crystal, space group, system, functional, remark, result, experimental value
BeAs2, P2_1/c, p-type transport, r²SCAN+SOC, "The undoped crystal's own electrons and holes change the coefficient by 10 μV/K or more up to 10¹⁸ per cm³ at 900 K, and the second set's often at heavier doping and lower temperature too. Those values hang on the gap, and on giving electrons and holes the same relaxation time. r2SCAN usually makes a gap too narrow. HSE06 gives these bands a gap of 1.40 eV", Seebeck coefficient at 900 K and a carrier concentration of 1e+18 cm⁻³ 518 μV/K; Seebeck coefficient at 900 K and a carrier concentration of 1e+19 cm⁻³ 422 μV/K; Seebeck coefficient at 900 K and a carrier concentration of 1e+20 cm⁻³ 230 μV/K; Seebeck coefficient at 900 K and a carrier concentration of 1e+21 cm⁻³ 81 μV/K, -
UH8C14O6 (111) surface, C2/m, "outermost layer O, subsurface H", r²SCAN+rVV10, -, energy of filled surface states above the top of the valence band 0.20 eV; mean in-plane tensile surface stress 0.0 N/m, -
Zr4Rh7Ga6, Im-3m, -, r2SCAN, -, Bader partial charge averaged over Zr sites 1.75 e; Bader partial charge averaged over Rh sites -0.99 e; Bader partial charge averaged over Ga sites -0.01 e, -
MgMoF6, R-3, -, r²SCAN+U, -, magnetic moment per atom 0.2 Bohr magnetons per atom, -
Rb2Tl2PdO6, C2/m, -, r2SCAN, -, palladium 4d occupation number per atom 7.9; VBM-referenced center of mass of the occupied Pd 4d partial DOS -3.39 eV; oxygen 2p occupation number per atom 4.9; VBM-referenced center of mass of the occupied O 2p partial DOS -2.14 eV, -
C5H9Br4FeN2, P2_1, -, r²SCAN+rVV10, -, spacing between the uppermost valence band and the next one of like spin 0.00 eV, -
C2H4K2N2O5, P21/c, "H vacancy, site 4e at 0.41 0.15 1.01, in equilibrium with the phases into which the crystal would decompose", r²SCAN+rVV10 with HSE06 band edges, -, defect formation energy at the valence band maximum (q = 0) 1.66 eV; defect formation energy at the valence band maximum (q = -1) 4.01 eV, -
Ti4Ni2N, Fd-3m, -, r2SCAN, -, calculated E_gap 0.0 eV, -
cubic TiN (100)/tetragonal Ca4Sb2O (001) interface, -, -, r²SCAN+rVV10, this method failed a lab check: work of separation, work of separation (WoS) 0.721 J m-2, -
Hg7S2Se2Te3, R3m, -, HSE06, -, calculated E_gap 0.0 eV, -
Fe3CoP4, Pm, -, r2SCAN, -, nearest-neighbour bond length d(Fe–P) 2.20 angstrom; nearest-neighbour bond length d(Co–P) 2.21 angstrom, -
BaPdF5, C2/c, -, "HSE06 with independent particles, at long wavelengths", -, Δn(ω→0) (IPA on HSE06 bands) 0.399; HSE06 independent-particle refractive index in the long-wavelength limit 1.83, -
NdHo3S6, P2_1/m, -, HSE06, 4f levels left out, calculated E_gap 1.8 eV, -
C10H15NO3, P2_1, -, r²SCAN+rVV10, -, m_e* along c 2.9 m0; m_e* along b 5.5 m0; effective electron mass along a* 8.3 m0, -
SrB2C2, I4/mcm, absolute temperature 300 K, r2SCAN, -, median mean free path of heat-carrying phonons 33 nm; median group velocity v_g of the heat carriers 6.6 km/s; median τ_ph (heat carriers) 4.7 ps, -
CaCu4Zn8, I4/mmm, -, r2SCAN, -, "ε″ (interband, 3 eV) 8.6; ε″ (interband, 5 eV) 5.3", -
La4IrSn2, C2/m, -, r2SCAN, -, 46 component of the elastic stiffness tensor in Voigt notation -1.9 GPa, -
RhAgCuAl5, P3m1, -, MACE-MPA-0 (machine-learned potential), -, enthalpy of formation -0.3 eV atom⁻¹, -
Al5P2As2Bi, R3m, -0.5% biaxial strain parallel to (0001), r2SCAN, -, lowest ω_opt(Γ) (< 0 if imaginary) 38.02 1/cm, -
YCu3Co4O12, Im-3, -, r²SCAN+U, -, Co-site field-gradient asymmetry parameter 0.00; Co quadrupolar coupling constant C_Q (absolute value) 26.3 MHz; Co NQR frequency ν_NQR (highest line) 5.64 MHz; electric field gradient (EFG) V_zz at oxygen nuclei -13.4 ×10²¹ V/m²; O-site field-gradient asymmetry parameter 0.09; O quadrupolar coupling constant C_Q (absolute value) 8.28 MHz, -
Zr3Cu4Zn4, Immm, -, r2SCAN, -, enthalpy of formation -0.2 eV atom⁻¹, -
HfTaN, C2/m, -, r2SCAN, -, bulk modulus B_0 244 GPa, -
C10H12CoN2O6S, C2/c, -, r²SCAN+rVV10, -, nearest-neighbour bond length d(H–O) 0.98 angstrom; nearest-neighbour bond length d(H–C) 1.08 angstrom; nearest-neighbour bond length d(N–C) 1.34 angstrom; nearest-neighbour bond length d(O–S) 1.48 angstrom; nearest-neighbour bond length d(N–Co) 2.07 angstrom, -
SrGa2As2, P2/m, -, HSE06+SOC, -, S_undoped(600 K) with DOS scattering -611 μV/K; S_undoped(900 K) with DOS scattering -342 μV/K, -
KMgSb, P4/nmm, -, evGW0@r²SCAN, -, calculated E_g (direct) 2.377 eV, -
MgBe2(PO4)2, P2_1/c, -, "a hybrid's calculation of manganese's light (HSE06 ΔSCF on r²SCAN+U's structure, scaled to measurement)", -, Mn²⁺ photoluminescence (PL) energy 1.49 eV, -
Zr3VPt12, P4/mmm, -, r2SCAN, -, absolute local spin moment on V including SOC 1.77 μ_B, -
SrMnO2I, Cmcm, absolute temperature 300 K, r²SCAN+U, -, median group velocity v_g of the heat carriers in the most thermally resistive direction 1.5 km/s; median lifetime of phonons carrying heat along the worst-conducting direction 12 ps, -
body-centered cubic Nb (111)/trigonal Mg4Ta2O9 (0001) interface, -, -, r²SCAN+rVV10, this method failed a lab check: work of separation, work of separation (WoS) 1.56 J m-2, -
As34Se66 glass, -, -, a learned potential, -, ρ 4.241 g/cm3; number density n 32.918 atoms/nm³; average coordination number 2.343, -
rutile-type iridium oxide, -, uniaxial strain ε = -1% along [100], PBEsol, -, resistivity ρ at 300 K 8 μΩ cm, "unstrained IrO2 (rutile, P42/mnm): resistivity = 35 μΩ cm (bulk)"
famatinite-type Cu3AsSe4, -, +1.5% [110]/[001] shear strain, PBEsol, -, lowest ω_opt(Γ) (< 0 if imaginary) 61.56 1/cm, -